Computed values

delafossite PdCoO2 (R-3m) by r2SCAN -> electronic density of states near the Fermi level (within about 0.2 eV) 0.122 states/eV per atom, intraband plasma frequency ω_p (isotropic average) 3.776 eV, ħω_p,ab 4.621 eV, orientationally averaged ρλ figure of merit 23.22 10⁻¹⁶ Ω m², ab-plane ρ × λ 15.51 10⁻¹⁶ Ω m² [experiment: plasma energy 0.285 eV (single crystal, along c, 295 K, polarized reflectance), plasma energy 4.09 eV (single crystal, in the basal plane, Drude fit to the optical conductivity)]
gallium iridium sulfide GaIrS (Pmn21, orthorhombic), (011) facet, half a layer of Ga termination above S and Ir, from the bulk band edges by HSE06 -> surface electron affinity (EA) 4.6 eV
Ba2Mn2O5 (Pbam) by r²SCAN+U -> mean Ba Bader volume 21.7 Å^3, mean Mn Bader volume 9.7 Å^3, mean O Bader volume 12.8 Å^3
lanthanum plutonium tantalum nitride La2PuTaN5 (Cmc21, orthorhombic) by r2SCAN -> E_above_hull 22 meV/atom, cohesive energy (E_coh) 6.31 eV atom⁻¹, crystal density 9.25 g/cm³, spin-orbit-corrected formation energy per atom -1.553 eV atom⁻¹
francium lithium gallium oxide Fr2Li3GaO4 (Ibam, orthorhombic) by r²SCAN shifted to the HSE06 gap -> E_onset (direct absorption, α = 1/μm) 4.87 eV, calculated E_onset − E_g 0.06 eV, E_onset (direct absorption, α = 10/μm) 5.80 eV, direct contribution to the absorption coefficient at 589 nm 0.00 per μm, ideal solar cell efficiency for a 0.5 μm thick absorber with direct absorption only 0.0 %
SrCa5Mg6 intermetallic (Cmmm, orthorhombic) by r2SCAN -> ⟨q_Bader⟩(Sr) 1.12 e, ⟨q_Bader⟩(Ca) 1.20 e, ⟨q_Bader⟩(Mg) -1.19 e
Pd2PtB (Pnma), (010) surface, slab: large by RPBE -> energy of hydrogen adsorption with the revised Perdew–Burke–Ernzerhof (RPBE) functional -0.13 eV, energy of sulfur adsorption with the revised Perdew–Burke–Ernzerhof (RPBE) functional -0.71 eV, RPBE adsorption energy difference E_ads(H) − E_ads(S) 0.58 eV
O9Te2V2 (P21/c, monoclinic), Sb dopant on a Te site, Wyck. 4e, frac. coords [0.46, 0.22, 0.56] by r²SCAN with HSE06 band edges -> 300 K emission peak width (FWHM) for capture of a CBM electron by the 0 charge state 0.58 eV
rubidium lithium bromide RbLiBr2 (Cmcm, orthorhombic), holes by r²SCAN+SOC -> (S²σ/τ)_max at T = 300 K 20 ×10¹⁰ W/(m K² s), (S²σ/τ)_max at T = 600 K 30 ×10¹⁰ W/(m K² s), (S²σ/τ)_max at T = 900 K 33 ×10¹⁰ W/(m K² s)
strontium gold silicide Sr3Au2Si4 (C2/m, monoclinic) by r2SCAN -> elastic tensor component C11 104 GPa, elastic tensor component C12 46.6 GPa, elastic tensor component C13 43.1 GPa, elastic tensor component C22 125 GPa, elastic tensor component C23 52.6 GPa, elastic tensor component C33 118 GPa
cadmium zinc arsenide CdZn2As2 (R-3m, rhombohedral) by r²SCAN+rVV10 (remark: without LO-TO splitting) -> top zone-centre optical mode 223 cm^-1
TiNiCuIn intermetallic (F-43m, cubic) by PET-OMat-S (machine-learned potential) -> softest optical mode frequency at q = 0 (negative if unstable) 129.8 cm^-1
NbOBr3 (niobium oxide tribromide) (P-421m, tetragonal) by r²SCAN and r²SCAN+rVV10 (remark: signs depend on the cell's orientation) -> ionic Pockels coefficient r63 -0.68 pm/V, ionic Pockels coefficient r41 -0.44 pm/V
monoclinic BIT, absolute temperature 300 K by r2SCAN -> frequency ω at which the normalized cumulative κ_L reaches 50% 52 cm^-1, frequency ω at which the normalized cumulative κ_L reaches 90% 423 cm^-1
Ca5Al2Sn5 intermetallic (C2/m, monoclinic) by r2SCAN -> plasma frequency 2.09 eV, rms band velocity at the Fermi level 5.09 ×10⁵ m/s, interconnect figure of merit ρλ 62.6 ×10⁻¹⁶ Ω m², plasma frequency along the direction where it is lowest 1.41 eV, ω_p,max 2.59 eV, resistivity scaling figure of merit ρλ for the best axis 43.8 ×10⁻¹⁶ Ω m²
YCuW2O8 (P-1) by HSE06 -> calculated bandgap energy 2.4 eV